CaScAgIn [F-43m]
functional: r2SCAN
colour CIELAB (L*): 72
colour CIELAB (a*): 3
colour CIELAB (b*): 3
colour CIELAB (C*): 4

K3CrS3 [C2/m, monoclinic]
functional: r2SCAN+rVV10
energy of formation: -1.23 eV/atom

La2Zr2O5Te2 [I4/mmm, tetragonal]
functional: PBEsol
volume: 19.9 Å³/atom

Mg30ZnCrO32 [P4/mmm, tetragonal]
functional: HSE06
sizes of the largest moments within atomic spheres (Cr): 3.15 μB

AgAlGeTe4 [I-4], at 300 K
functional: r2SCAN+rVV10
frequency below which heat is carried (50%): 28 cm-1
frequency below which heat is carried (90%): 51 cm-1

Ti5CN4 [R-3m, rhombohedral]
functional: r2SCAN
states at the Fermi level: 0.39 per eV per atom

Sc3SeS2 [P-3m1, trigonal]
functional: anisotropic Eliashberg theory in r2SCAN
superconducting temperature by anisotropic Eliashberg theory in r2SCAN: 7.4 K

C26H16 [P-1, triclinic], at 2 GPa
functional: rVV10
remark: doubtful: the cell isn't fully relaxed
volume: 8.1 Å³/atom
experiment: C26H16 (P-1) at ambient pressure: volume 9.36 Å³/atom (123 K, diffraction)

Rh2IrGe4 [C2/m, monoclinic]
functional: r2SCAN
states at the Fermi level per eV per atom of its element (Rh 4d): 0.37
states at the Fermi level per eV per atom of its element (Ir 5d): 0.32
states at the Fermi level per eV per atom of its element (Ge 4s): 0.032
states at the Fermi level per eV per atom of its element (Ge 4p): 0.28

AgSbTe2 [R-3m], (10-14) surface, ending in AgSbTe2 over AgSbTe2
functional: r2SCAN+rVV10
tensile surface stress averaged over directions: 0.3 N/m

BaMg2P2 [P-3m1, trigonal]
functional: r2SCAN+rVV10
field gradient Vzz (Ba): -5.59 ×10²¹ V/m²
field gradient's asymmetry (Ba): 0.00
quadrupole coupling size (Ba): 31.9 MHz
highest NQR line (Ba): 16.0 MHz
field gradient Vzz (Mg): 0.099 ×10²¹ V/m²
field gradient's asymmetry (Mg): 0.00

KYbSe2 [R-3m, rhombohedral]
functional: r2SCAN+rVV10
mean Bader charge (K): 0.79 e
mean Bader charge (Yb): 1.78 e
mean Bader charge (Se): -1.29 e